formula; space group; case; theory; remark; result; observed
KSc21B24Sb6N6; P-62m; -; PBEsol; -; "density 4.41 g/cm³; energy above competing phases 31 meV/atom; states at Fermi level 0.27 per eV per atom"; -
CaGa2O4; P2_1/c; point defect Ca_i; HSE06; further charges may be stable; "transition level above valence band (+2/+1) 4.69 eV; transition level below conduction band (+2/+1) 0.19 eV; transition level above valence band (+1/0) 4.83 eV; transition level below conduction band (+1/0) 0.05 eV"; -
hexachlorobenzene (C6Cl6); -; -; r²SCAN+D3(BJ); -; computed smallest direct gap 3.639 eV; -
L12 TiPd3; Pm-3m; +2.4% biaxial strain in the (111) plane, other dimensions held; SevenNet-l3i5 (machine-learned potential); -; lowest optical phonon at the zone centre (negative if imaginary) -69.73 cm⁻¹; -
Zn2Ga2Al3; P-1; -; r2SCAN; -; "plasma frequency 9.04 eV; rms Fermi velocity 12.5 ×10⁵ m/s; resistivity times mean free path 7.95 ×10⁻¹⁶ Ω m²; lowest plasma frequency 8.21 eV; highest plasma frequency 10.23 eV; resistivity times mean free path along best axis 6.47 ×10⁻¹⁶ Ω m²"; -
SrB6; Pm-3m; -; HSE06 + SOC; -; "undoped carriers of each sign (300 K) 5.1e+15 per cm³; undoped carriers of each sign (600 K) 8.3e+17 per cm³; undoped carriers of each sign (900 K) 6e+18 per cm³"; -
Ta6Mo5Pd; Immm; -; r2SCAN; -; "mean Bader basin volume (Ta) 15.3 Å³; mean Bader basin volume (Mo) 17.7 Å³; mean Bader basin volume (Pd) 19.1 Å³"; -
ScOI; -; nanosheet; HSE12; -; electron affinity 3.1 eV; -
Cs2Pu3O8(SeO3)2; P-1; -; r²SCAN+U; -; "electrons per atom (filled shells, Cs 5p) 5.9; band centre from the valence band top (filled shells, Cs 5p) -6.63 eV; electrons per atom (filled shells, Pu 6d) 1.5; band centre from the valence band top (filled shells, Pu 6d) -3.72 eV; electrons per atom (filled shells, Pu 5f) 4.8; band centre from the valence band top (filled shells, Pu 5f) -2.02 eV"; -
Sc4RhIr2; R-3m; -; r2SCAN; -; resistivity times mean free path along worst axis 16.9 ×10⁻¹⁶ Ω m²; -
Ti4MnFe3; P4/mmm; -; r2SCAN; -; hydrostatic bulk modulus 168 GPa; -
Zr5AuBi3; P6_3/mcm; -; r2SCAN; -; resistivity times mean free path along worst axis 42.4 ×10⁻¹⁶ Ω m²; -
AgP15; P-1; -; r²SCAN+rVV10; -; "elastic constant (C11) 50.1 GPa; elastic constant (C12) 34.7 GPa; elastic constant (C13) 10.5 GPa; elastic constant (C22) 137 GPa; elastic constant (C23) 17.9 GPa; elastic constant (C33) 37.2 GPa"; -
GaB6; C2/m; -; r2SCAN; -; volume 9 Å³/atom; -
Sc(NH3)Br3; P-1; mobile electrons; HSE06 + SOC; -; "Seebeck coefficient at 600 K (doping 1e+18 per cm³) -745 μV/K; Seebeck coefficient at 600 K (doping 1e+19 per cm³) -546 μV/K; Seebeck coefficient at 600 K (doping 1e+20 per cm³) -348 μV/K; Seebeck coefficient at 600 K (doping 1e+21 per cm³) -150 μV/K"; -
Ga2Al2PAs3; Cm; -; r2SCAN; -; "lattice constant a 11.23 Å; lattice constant b 7.953 Å; lattice constant c 9.731 Å"; -
Ca2Pt2ZnIn3; Cm; -; r2SCAN; -; resistivity times mean free path along worst axis 24.9 ×10⁻¹⁶ Ω m²; -
WMoS4; Pc; sheet, 1 layer; MS-PBEl; -; surface ionization energy 5.8 eV; -
Ni3Pb; P6_3/mmc; -; r2SCAN; -; volume 13 Å³/atom; -
CeSm4N5; I4/m; -; r2SCAN; -; volume 16 Å³/atom; -
anti-CdI2-type Ta2C; -; under biaxial strain of -3% in the (10-10) plane; r2SCAN; -; "lattice constant c 4.797 Å; density 15.54 g/cm³; mean distance to the nearest neighbour 2.154 Å; shortest distance from C to its first shell of neighbours 2.154 Å; longest distance from C to its first shell of neighbours 2.206 Å; strain normal to the (10-10) plane 2.245 %"; "unstrained Ta2C (P-3m1): density 15.1 g/cm³ (298 K); unstrained Ta2C (β, hexagonal, P-3m1): a = 3.103, c = 4.938 Å"
Zn2GaV3O8; R-3; calculated at 300 K; r²SCAN+U; -; "frequency below which heat is carried (50%) 70 cm-1; frequency below which heat is carried (90%) 165 cm-1"; -
Ba2BiSbO6; Fm-3m; -; r2SCAN; -; highest NQR line (O) 1.64 MHz; -
Zr3Pd3ZnIn2; Amm2; -; r2SCAN; -; mean interband ε2 from 800 to 2500 nm 30; -
LiMg2Ga; Fm-3m; -; r²SCAN + SOC; The undoped crystal's own electrons and holes change the coefficient by 10 μV/K or more up to 10²¹ per cm³ at 300 K, up to 10²¹ at 600 K and up to 10²¹ at 900 K, and the second set's often at heavier doping and lower temperature too. Those values, of which some even have their sign reversed, hang on the overlap, and on giving electrons and holes the same relaxation time. r2SCAN can close a real gap. HSE06 gives these bands no gap; "undoped carriers of each sign (300 K) 1.4e+21 per cm³; undoped carriers of each sign (600 K) 1.4e+21 per cm³; undoped carriers of each sign (900 K) 1.5e+21 per cm³"; -
Na3MoO4Cl; P4/nmm; -; r2SCAN; -; volume 16 Å³/atom; volume 16.66 Å³/atom (296 K, diffraction)
Gd2Cu2O2TeS; P4mm; -; r²SCAN shifted to the HSE06 gap; -; "refractive index at long wavelengths 2.71; electronic permittivity 7.36; refractive index at 589 nm 2.99; birefringence at long wavelengths 0.074; birefringence at 589 nm 0.154; onset of direct absorption at 1 per μm 2.23 eV"; -
As2SO6; P21212; Cl on O's site, site 4c at 0.12 0.09 0.37, in the growth that favours it most; r²SCAN+rVV10 with HSE06 band edges; -; formation energy with Fermi level in mid gap 1.22 eV; -
ilmenite-type CuVO3; R-3; F on O's site; HSE06; further charges may be stable; "transition level above valence band (+1/0) 0.46 eV; transition level below conduction band (+1/0) 0.99 eV"; -
ordered BaAg2Sn1.5Ge0.5; P-4m2; -; r2SCAN; -; "nearest neighbours (Ag–Ge) 2.79 Å; nearest neighbours (Ag–Sn) 2.79 Å; nearest neighbours (Ba–Ag) 3.66 Å"; -
Ni3InSnSe2; R-3m; -; PBEsol; -; "elastic constant C33 178.9 GPa; elastic constant C44 43.09 GPa; Poisson's ratio (Hill average) 0.307; longitudinal speed of sound in a polycrystal 4.186 km/s; transverse speed of sound in a polycrystal 2.208 km/s; elastic Debye temperature 288.4 K"; -
BiInS3; Pnma; (001) surface, 13.0 Å film; GW (G0W0@r²SCAN); -; computed smallest direct gap 3.033 eV; BiInS3 (Pnma): band gap 1.3 eV (film, 500 nm, optical absorption)